1. MgS (magnesium monosulfide) [P42/mnm]: HSE06 hybrid DFT ρ_calc 1.980 g/cm3, average nearest-neighbour interatomic distance 2.431 Å, a-axis lattice constant 6.829 Å, c-axis length 4.054 Å, average bond length from S to its 4 closest atoms 2.449 Å [measured: MgS (Fm-3m): density 2.68 g/cm³ (pycnometry)]
2. MnAu2 [I4/mmm]: GGA-PBEsol c12 154.1 GPa, c13 135.2 GPa, c33 221.4 GPa, c44 71.91 GPa, largest single-site spin moment (m_max) 3.858 μB, νH 0.385 [measured: ordered moment 3 μB (CaC2 type, for Mn)]
3. TlPuTeO6 [Ima2]: r²SCAN+U avg. Bader vol. (Tl) 35.0 Å³, avg. Bader vol. (Pu) 14.7 Å³, avg. Bader vol. (Te) 8.5 Å³, avg. Bader vol. (O) 15.5 Å³
4. tetragonal strontium tungsten oxide: a hybrid's calculation of manganese's light (HSE06 ΔSCF on r²SCAN+U's structure, scaled to measurement) Mn²⁺ emission energy 2.34 eV